Simulation summary

Q: What does Boltzmann equation in the hybrid HSE06 give for LiNi2O4 (space group Imma) (remark: without scattering by spins)?
A: The ratio of the lattice thermal conductivity in HSE06 at 300 K in the best direction to that in the worst is 1.27, the lattice thermal conductivity in HSE06 at 300 K in the worst direction is 26.95 W/(m K) and the mean lattice thermal conductivity at 300 K by the Boltzmann equation in HSE06 is 29.70 W/(m K).

Q: What does r2SCAN give for Cu10GaAl6 (space group P-31m, trigonal)?
A: The wavelength (dip in reflectance) is 620 nm and the reflectance (dip in reflectance) is 61 %.

Task: estimate the r2SCAN result for Sc2FeAuC (space group P4/mmm, tetragonal) (at 4 GPa).
Answer: volume 14.8 Å³/atom

Task: estimate the HSE06 + SOC result for holes in C26H32N4O8Zn (space group P-1) (remark: The holes are so heavy that they may hop rather than move in bands, which the calculation assumes).
Answer: highest power factor over relaxation time (300 K) 1.7 ×10¹⁰ W/(m K² s), highest power factor over relaxation time (600 K) 0.97 ×10¹⁰ W/(m K² s) and highest power factor over relaxation time (900 K) 0.68 ×10¹⁰ W/(m K² s)

Q: What does r2SCAN give for Th2(BO4)(PO4) (space group P21/c, monoclinic)?
A: The r2SCAN gap without the coupling is 5.17 eV.

Q: What does r2SCAN+U give for KY2MnO5 (space group Immm)?
A: The electron density of states mass is 1.7 m_e, the effective density of conduction states at 300 K is 5.8e+19 per cm³, the distance to the next conduction band of its spin is 2.03 eV, the hole mass is 2.9 m_e, the hole density of states mass is 4.8 m_e and the effective density of valence states at 300 K is 2.6e+20 per cm³.

Task: estimate the PET-OMAD-S (machine-learned potential) result for RbMgAuSe2 (space group Cmme, orthorhombic).
Answer: shear modulus (Hill average) 7.11 GPa, Young's modulus (Hill average) 19.25 GPa, Poisson's ratio (Hill average) 0.354, longitudinal speed of sound in a polycrystal 2.366 km/s, transverse speed of sound in a polycrystal 1.124 km/s and elastic Debye temperature 124.8 K

Q: What does rev-vdW-DF2 give for a two-dimensional structure of Bi2O2ClBr (space group P4mm, tetragonal) (1 layer)?
A: The cleavage energy is 0.33 J/m2.

Q: What does r2SCAN give for Sc3CuAl (space group Cmcm, orthorhombic)?
A: The resistivity times mean free path along worst axis is 41.7 ×10⁻¹⁶ Ω m² and the spin polarisation of current is -2 %.

Task: estimate the r2SCAN result for Mg4In3 (space group P63/m, hexagonal).
Answer: shear modulus 9.7 GPa, Young's modulus 27.0 GPa, Poisson ratio 0.40, density 4.56 g/cm³, hydrostatic bulk modulus 44.1 GPa and universal anisotropy index 0.72

Q: What does r2SCAN give for Mn(IO3)2 (space group P21)?
A: The Neel temperature is 16 K, the mean field temperature is 23 K, the Curie Weiss temperature is -32 K, the magnon bandwidth is 2.9 meV, the fastest magnon speed is 2.1 km/s and the slowest magnon speed is 0.67 km/s.
Experimentally, it has a Curie-Weiss temperature of -10.2 K (by magnetic susceptibility, on a powder). Experimentally, Mn(IO3)2 (phase not stated) has a Néel temperature of 6.5 K (slightly canted, weak ferromagnetic moment).

Task: estimate the r2SCAN result for SrFeRuAs2 (space group I-4m2, tetragonal).
Answer: mean field temperature 1170 K, Curie Weiss temperature -851 K, magnon bandwidth 274 meV and fastest magnon speed 99 km/s

Task: estimate the r2SCAN result for Ni2Cu5Ga (space group Pbam, orthorhombic).
Answer: states at the Fermi level per eV per atom of its element (Ni 3d) 0.40, states at the Fermi level per eV per atom of its element (Cu 3d) 0.075, states at the Fermi level per eV per atom of its element (Ga 4s) 0.055 and states at the Fermi level per eV per atom of its element (Ga 4p) 0.32

Task: estimate the BEEF-vdW result for MgZr3 (space group I4/mmm, tetragonal).
Answer: lowest optical phonon at the zone centre (negative if imaginary) 107.5 cm⁻¹

Q: What does r2SCAN give for CaPd2P (space group Pnma, orthorhombic)?
A: The permittivity at 633 nm (ε1) is 5.8 and the permittivity at 633 nm (ε2) is 15.

Q: What does r2SCAN give for β-BaZn2P2 (at 300 K)?
A: The median free path (heat carriers) is 14 nm, the median speed (heat carriers) is 2.1 km/s and the median lifetime (heat carriers) is 7.3 ps.

Task: estimate the r2SCAN result for MgTi2Ni2 (space group P4/mbm, tetragonal).
Answer: mean Bader basin volume (Mg) 6.3 Å³, mean Bader basin volume (Ti) 11.7 Å³ and mean Bader basin volume (Ni) 21.6 Å³

Task: estimate the r2SCAN+rVV10 result for C24H19NO5S (space group P1).
Answer: elastic constant (C44) 7.0 GPa, elastic constant (C55) 9.9 GPa, elastic constant (C66) 7.0 GPa, elastic constant (C14) -1.5 GPa, elastic constant (C15) -0.2 GPa and elastic constant (C16) 0.0 GPa

Task: estimate the r2SCAN+rVV10 result for SbO2H5Cl6 (space group C2/c, monoclinic).
Answer: distance to the next valence band 0.01 eV

Task: estimate the r2SCAN result for the neutral Al_i defect in VAl12 (space group Im-3, cubic) (52-atom cell).
Answer: largest shift of a host atom 0.440 Å

Task: estimate the r2SCAN+U result for NiTcSb2O6 (space group C2/c).
Answer: calculated band gap 1.43 eV

Task: estimate the r2SCAN result for Sr3Zn8Al3 (space group Immm, orthorhombic).
Answer: nearest neighbours (Zn–Zn) 2.60 Å, nearest neighbours (Zn–Al) 2.63 Å and nearest neighbours (Sr–Zn) 3.15 Å

Task: estimate the r2SCAN result for SrLaIn (space group P63/mmc).
Answer: states at the Fermi level per eV per atom of its element (Sr 4d) 0.088, states at the Fermi level per eV per atom of its element (La 5d) 0.17, states at the Fermi level per eV per atom of its element (La 4f) 0.015, states at the Fermi level per eV per atom of its element (In 5s) 0.003 and states at the Fermi level per eV per atom of its element (In 5p) 0.057

Q: What does r2SCAN give for Mg3AgIn12 (space group P4/mmm, tetragonal)?
A: The mean Bader charge (Mg) is 1.44 e, the mean Bader charge (Ag) is -0.22 e and the mean Bader charge (In) is -0.34 e.